Computed values

K3VO8 (I-42m) / DFT (r2SCAN) / unit-cell parameter a 6.703 Å / length of lattice vector c 7.592 Å / density 2.884 g/cm^3 / mean nearest-neighbour (NN) spacing 1.795 Å / mean nearest-neighbour (NN) distance of potassium for a coordination number of 4 2.678 Å [experiment: a = 6.686, c = 7.708 Å (powder diffraction)]
Sb2Te2S (R-3m, #166), (01-111)-oriented surface, outermost layer Te, subsurface Sb, from the bulk band edges / hybrid DFT (HSE06) / CBM depth below vacuum 4.16 eV
Ga2Cs2Sb2O7 (P-3m1, #164) / DFT (r2SCAN) / Ga quadrupolar coupling constant CQ (absolute value) 8.20 MHz / highest ν_NQR(Ga) 4.10 MHz / Sb-site Vzz -32.5 ×10²¹ V/m² / asymmetry parameter η of the Sb EFG tensor 0.00 / Sb quadrupolar coupling constant CQ (absolute value) 426 MHz / highest ν_NQR(Sb) 128 MHz
C12H14O2S (P21, #4) / hybrid DFT (HSE06) / calculated smallest valence-to-conduction band separation at the same k-point 3.65 eV / calculated band gap including spin-orbit coupling 3.54 eV